Calculated properties

crystal & space group & measured & theory & result \\
\hline
monoclinic LaPtH$_{5}$ & P2$_{1}$ & - & r²SCAN & computed least direct gap 2.14 eV \\
α-PbO$_{2}$ & Pbcn & density = 9.8 g/cm³ (α (columbite), X-ray) & HSE06+D3 & computed least direct gap 0.45 eV; density 10.05 g/cm³; energy above competing phases -30 meV/atom \\
LiPaF6 & Fm-3m & - & HSE06 & computed least direct gap 6.87 eV \\
rhombohedral K$_{3}$Al$_{2}$F$_{9}$ & R3m & - & HSE06 & computed least direct gap 9.43 eV \\
tetragonal RbAgAl$_{2}$S$_{4}$ & I$\bar{4}$ & - & HSE06 & computed least direct gap 3.27 eV \\
SnICl & Pnma & - & HSE06 & computed least direct gap 3.16 eV \\
trigonal Pt$_{2}$GeS$_{6}$ & P$\bar{3}$1m & - & HSE06+D3 & computed least direct gap 1.62 eV; density 6.68 g/cm³; energy above competing phases -25 meV/atom \\
trigonal CeGaSbO$_{6}$ & P312 & - & HSE06 & computed least direct gap 3.43 eV \\
CsO3 & P21/m & - & r²SCAN & computed least direct gap 1.74 eV \\
monoclinic LiSbS$_{2}$ & C2/m & - & HSE06 & computed least direct gap 2.31 eV \\
monoclinic K$_{2}$Mn$_{5}$Cl$_{12}$ & P2/m & - & r2SCAN+U+rVV10 & computed least direct gap 4.42 eV \\
tetragonal Cs$_{2}$NaLaBr$_{6}$ & I4/m & - & HSE06 & computed least direct gap 5.66 eV \\
cubic Si$_{3}$P$_{4}$S$_{12}$ & I$\bar{4}$3d & - & r2SCANh & computed least direct gap 3.73 eV; density 1.97 g/cm³; energy above competing phases 58 meV/atom \\
TlSbF6 & R-3 & - & r²SCAN & computed least direct gap 5.15 eV \\
tetragonal RbFeSe$_{2}$ & P4$_{2}$/mmc & - & r2SCAN+rVV10 & computed least direct gap 0.90 eV \\
8H-LiBa$_{4}$Nb$_{3}$O$_{12}$ & - & - & HSE06 & computed least direct gap 4.16 eV \\
Tl3SbO3 & R3m & - & HSE06 & computed least direct gap 2.66 eV; density 8.00 g/cm³; energy above competing phases 160 meV/atom \\
PbPd(CO3)2 & P-1 & - & HSE06 & computed least direct gap 3.76 eV \\
Na4SeS & P4/mmm & - & HSE06 & computed least direct gap 3.20 eV \\
BiNbO4 & C2/c & BiNbO4 (P-1): optical gap = 3.36 eV (at an unstated temperature, by diffuse reflectance, on a polycrystal) & HSE06 & computed least direct gap 3.81 eV \\
BaTe & Pm-3m & BaTe (Fm-3m): density = 5.13 g/cm³ (298 K) & HSEsol & computed least direct gap 1.60 eV; computed band gap with spin-orbit coupling 1.28 eV; density 6.05 g/cm³; energy above competing phases 141 meV/atom \\
monoclinic BiTaO$_{4}$ & C2/c & BiTaO4 (P-1): band gap = 2.77 eV (powder, UV-visible diffuse reflectance) & HSE06 & computed least direct gap 4.21 eV \\
monoclinic Cs$_{3}$Li$_{2}$Hf$_{2}$Cl$_{13}$ & C2 & - & HSE06 & computed least direct gap 4.34 eV \\
hexagonal LiReO$_{4}$ & P6$_{4}$22 & - & PBE & computed least direct gap 4.37 eV \\